Formula	Space group	System	Functional	Volume [Å³ per atom]	experiment
Sc3Zr4N8	P-1	-	r2SCAN	12.4	-
Ca2IrZnN	P4/mmm	-	r2SCAN	18.9	-
BiCrO3 (bismuth chromite)	R-3c	-	r2SCAN+U	11.6	BiCrO3 (C2/c): volume = 11.77 Å³/atom (50 K, diffraction)
Ba5Ti4TaO15	Cmmm	-	r2SCAN+U	13.1	-
SnSi2	I4/mmm	-	optB86b-vdW	19.6	-
MgCdPb2Sb4	I-4	-	r2SCAN	36.5	-
ZrSnTe3	Pnma	-	r2SCAN+rVV10	33.0	-
Pu2Si2O7	C2/m	-	r2SCAN+U	14.1	-
K2NiF4-type calcium orthosilicate	-	-	r2SCAN	10.6	Ca2SiO4 (P21/c): volume = 12.32 Å³/atom (diffraction)
CrRh12Zn3	P4/mmm	-	r2SCAN	13.6	-
HfZr2NiIr2Ga3	Amm2	-	r2SCAN	16.5	-
Sc6CP2	P21/c	-	r2SCAN	18.7	-
HgZn4Si5As10	I-4	-	r2SCANh	21.8	-
C10H10F2N2O4	P21	-	r2SCAN+rVV10	8.8	-
NaCu3ZrTeSeS2	Cm	-	PBEsol	21.6	-
CsCaGaS3	Cmcm	-	r2SCAN+rVV10	27.7	-
InSbSeTe2	C2/m	[010] axis strained uniaxially by +2%	MACE-MPA-0+D3(BJ) (machine-learned potential)	29.7	-
Ca3Ni4Si4N3	I4/mmm	-	r2SCAN	13.8	-
Ti4PdZn	P4/mmm	-	r2SCAN	16.0	-
MgNi2Zn	P4/mmm	-	r2SCAN	12.4	-
FrNaAg2Po2	P-3m1	-	r2SCAN+rVV10	32.8	-
Zr10Zn3Bi3	P-62m	-	r2SCAN	22.0	-
ZrSeF2	I-4m2	-	r2SCAN+rVV10	20.5	-
Tc3MnRu3B3	P63mc	-	PBEsol	11.0	-
Cu3Au8In2	Cmmm	-	r2SCAN	18.5	-
Ba2LaRu0.5Bi0.5O6	P-1	random solid solution	r2SCAN	16.3	-
SrAg2In2	Pnma	-	r2SCAN	25.2	-
Ag2CdSe4	I41/a	-	PBEsol	22.2	-
ZnCoO3	C2/c	-	r2SCAN+U	10.0	-
LiYbGaF6	P-31c	-	r2SCAN	12.4	-
LaPdPtZn2	Imm2	-	r2SCAN	19.2	-
zinc-blende cadmium(II) selenide	F-43m	-	r2SCAN	29.0	CdSe (P63mc): volume = 28.05 Å³/atom (diffraction)